Computed values

| Formula | Symmetry | System | Functional | Result | experiment |
|---|---|---|---|---|---|
| K2Ag2Mg3Br10 | C2/m | - | r2SCAN+rVV10 | formation energy per atom -1.45 eV/atom | - |
| cubic FeBaO3 | Pm-3m, #221 | - | r2SCAN+U | largest atomic magnetic moment 3.60 Bohr magnetons; magnetisation μ0M 0.75 T; Fermi-level spin polarization magnitude 62 %; energy gain of the FM state over the most stable alternative spin configuration 30 meV per magnetic atom | saturation moment per atom = 0.7 μB (cubic perovskite, powder, in a saturating field, magnetisation) |
| NbTiCSe | P63mc, #186 | NM calculation | DFT (PBE) | volume per atom 14.1 A^3/atom | - |
| KLiNb2O6 | P4mm | (100) surface | r2SCAN+rVV10 | surface IE (semilocal DFT) 4.54 eV; surface electron affinity (semilocal DFT) 2.27 eV | - |
| Mg2ZnSb2 | P3m1 | - | HSE06 hybrid DFT | calculated Eg (direct) 1.33 eV | - |
| cristobalite-type boron arsenate | - | - | r2SCAN+rVV10 | G_Hill 45.27 GPa; Hill Young's modulus EH 108.3 GPa; elastic stiffness coefficient c11 124.3 GPa; elastic stiffness coefficient c12 -11.61 GPa; elastic stiffness coefficient c13 53.72 GPa | - |
| Zn5Ag | Cmmm, #65 | - | PBEsol, quasi-harmonic to first order | PBEsol coefficient of linear thermal expansion (CLTE) at 300 K, averaged over the three axes 26.7 ppm/°C; average Grüneisen parameter at 300 K (PBEsol) 2.62; (∂P/∂T)_V at 300 K from PBEsol 7.34 MPa/K | - |
| AuAgCs2Cl6 | I4cm, #108 | - | r2SCAN+rVV10 | formation energy per atom -1.30 eV/atom | - |
| ScZnLiN2 | P3m1, #156 | - | HSE06 hybrid DFT | calculated band-gap energy 3.11 eV | - |
| silicon with zinc and phosphorus concentrations of 10^16.9 and 10^16 cm⁻³ respectively, grown at 1100 °C under a hydrogen partial pressure of 10^−2 bar and post-annealed at 675 °C | - | - | VASP (PBEsol with hybrid band edges) | log₁₀(p/cm⁻³) 16.61; dopant supersaturation 0.0359 eV | - |
| LiSbSe2 | Cm, #8 | - | r2SCAN+rVV10 | density 5.00 g/cm3; decomposition energy (negative if stable) 10 meV atom⁻¹; atomization energy per atom 3.16 eV/atom | - |
| BiOAt | R-3m, #166 | - | r2SCAN+rVV10 | magnetic moment 0.00 μB/atom | - |